[r2SCAN+U] MgFe3O2(PO4)2 (P2_1/m, #11): formation energy per atom = -2.3 eV/atom
[r²SCAN] Co3Pt2Cu3 (P4mm, #99), ε_biax = -3% in the (001) plane: magnetic moment per atom = 0.8 Bohr magnetons per atom
[MS2] GaBAs2 (P-4m2, #115), ε_biax = -1% in the (001) plane: computed energy band gap = 0.5 eV
[LDA] IrAl4 (C2/m, #12), external pressure of 10 GPa: a-axis lattice constant = 8.721 Å, unit cell dimension b = 2.808 Å, c-axis length = 6.378 Å, ρ_calc = 7.266 g/cm^3, average nearest-neighbour interatomic distance = 2.565 Å, average distance from the Ir site to its 12 nearest neighbors = 2.655 Å
[r²SCAN] MgTi2Tc (Fm-3m, #225): ρ_calc = 5.58 g/cm^3, energy of cohesion = 4.48 eV/atom, N(EF) = 0.82 per eV per atom
[r²SCAN] SrSnN2 (R-3m, #166): electron density-of-states effective mass = 0.17 m0, lightest principal electron mass = 0.17 m0, heaviest principal electron mass = 0.18 m0, interband spacing to the next-higher band at the electron band edge = 2.57 eV, valence-band DOS effective mass = 1.47 m0, mh* along the lightest direction = 0.37 m0
[r²SCAN] KLaTc2O6 (Cmcm): ρ_calc = 6.29 g/cm^3, energy relative to competing phases = 8 meV per atom, energy of cohesion = 5.75 eV/atom
[PET-OMat-S (machine-learned potential)] rock-salt SrSe (Fm-3m), at 4 GPa: orientation-averaged phonon thermal conductivity at 300 K = 20.93 W m-1 K-1, direction-averaged lattice contribution to the thermal conductivity at 300 K with every element isotopically pure = 22.45 W m-1 K-1
[r²SCAN] cubic YOF (F-43m, #216): volume per atom = 13 Å^3/atom; vs expt.: YOF (R-3m): volume = 13.10 Å³/atom (diffraction)
[r2SCAN+U] Na3MnF6 (P-1) (remark: the magnetic order is undecided): magnetic moment per atom = 0.4 Bohr magnetons per atom
[GLLB-SC] ScAlN2 (R-3m, #166), ε_biax = -1.6% in the (0001) plane: harmonic mean of the directional hole effective masses = 0.542 m0
[GGA-PBEsol] hcp Ti: ρ_calc = 4.752 g/cm^3, average nearest-neighbour interatomic distance = 2.840 Å, a-axis lattice constant = 2.902 Å, c-axis length = 4.586 Å, average distance from the Ti site to its 12 nearest neighbors = 2.871 Å; vs expt.: density = 4.55 g/cm³ (printed as specific gravity), a = 2.95, c = 4.72 Å